Zn3CdTeSe2S (Cm) | PET-OMAD-S (machine-learned potential) | bulk modulus: 58 GPa
YPt₄Ge₁₂ (Im3̄, #204) | r²SCAN | energy of formation: -0.34 eV/atom
rock-salt LiF, under biaxial strain of -2% in the (111) plane | GGA-PBEsol | lowest optical phonon at the zone centre (negative if imaginary): 341.8 cm⁻¹
Zr₅Pb₃S (P6₃/mcm, #193) | r²SCAN | energy of formation: -0.77 eV/atom
MgSO₄ (F4̄3m, #216) | GGA-PBE | density: 1.64 g/cm³ | energy above competing phases: 24 meV/atom | cohesive energy: 4.74 eV/atom; vs observed: MgSO4 (orthorhombic): density = 2.908 g/cm³ (calculated crystallographic density); MgSO4 (phase not stated): cohesive energy = 4.668 eV per atom (from formation enthalpy)
InS (I4/mcm, #140) | PET-OMAD-S (machine-learned potential) | lowest optical phonon at the zone centre (negative if imaginary): -45.40 cm⁻¹
GaN (P63/mmc), at 1.5 GPa | r2SCAN+rVV10 | computed smallest direct gap: 1.990 eV; vs observed: GaN (wurtzite, P63mc) at ambient pressure: band gap = 3.4 eV (at Γ)
Al3InGa2P2Sb4 (C2) | GGA-PBEsol | energy of formation: -0.19 eV/atom
wurtzite InN (P63mc) | GFN1-xTB (tight binding) | volume: 17.4 Å³/atom; vs observed: volume = 15.39 Å³/atom (diffraction)
Rh₂HgTe (P6̄m2, #187) | r2SCAN+rVV10 | energy of formation: -0.11 eV/atom
ScInN2 (R-3m) | r²SCAN | bulk modulus: 199 GPa
Ta₅Mo₂Re (P4/mmm, #123) | GGA-PBE | net moment: 0.00 μB/atom
ordered Ga₀.₅Al₀.₅P (P3m1, #156) | PET-OMAD-S (machine-learned potential) | energy of formation: -0.48 eV/atom
Sr4FeO5 (Pmmm) | r²SCAN | computed least direct gap: 0.93 eV
MgF (P4/nmm, #129) | r²SCAN | phonon-limited resistivity at 300 K along the best direction in r2SCAN: 8.43 μΩ cm | ratio of the highest to the lowest resistivity by direction in r2SCAN: 57.49 | phonon-limited resistivity at 77 K by Ziman's formula in r2SCAN: 2.08 μΩ cm | rise of the phonon-limited resistivity with temperature at 300 K in r2SCAN: 0.363 % per K | Drude lifetime of the electrons at 300 K in r2SCAN: 13.1 fs | plasma energy in r2SCAN: 5.45 eV
Zn2SSe (P3m1), -0.5% biaxial strain in the (0001) plane | GGA-PBEsol | shear modulus (Hill average): 30.68 GPa | Young's modulus (Hill average): 80.83 GPa | elastic constant C11: 117.2 GPa | elastic constant C12: 56.83 GPa | elastic constant C13: 43.99 GPa
SrVF₄ (Cmc2₁, #36) | r2SCAN+U | volume: 14.3 Å³/atom
Ti4IrNi3Si4 (Pm) | MACE-MPA-0 (machine-learned potential) | energy of formation: -0.88 eV/atom
LuHfO₃F (P2₁, #4) | r²SCAN | volume: 12.2 Å³/atom
SnP₂S₆ (R3, #146) | HSE06 | computed least direct gap: 2.52 eV | density: 2.64 g/cm³ | energy above competing phases: -27 meV/atom
SnWO4 (Pnna), gap: G0W0 | the Bethe-Salpeter equation (on r2SCAN's bands) | binding energy of the lowest singlet exciton by the Bethe-Salpeter equation: 0.343 eV | separation of the lowest singlet from the first that isn't dark: 93 meV | height of the lowest singlet exciton above the lowest triplet: 31.0 meV
K₃Sc₃Zr₂O₁₀ (Cmcm, #63), compare: mixture | LDA | volume in LDA: 14.70 Å³ per atom | formation energy in LDA: -3.340 eV per atom
W2Ir2PtB5 (Imm2) | r²SCAN | density: 15.44 g/cm³ | energy above competing phases: 11 meV/atom | cohesive energy: 7.03 eV/atom | states at Fermi level: 0.33 per eV per atom
PtCu₂Al (Fm3̄m, #225) | GGA-PBEsol | lowest optical phonon at the zone centre (negative if imaginary): 165.4 cm⁻¹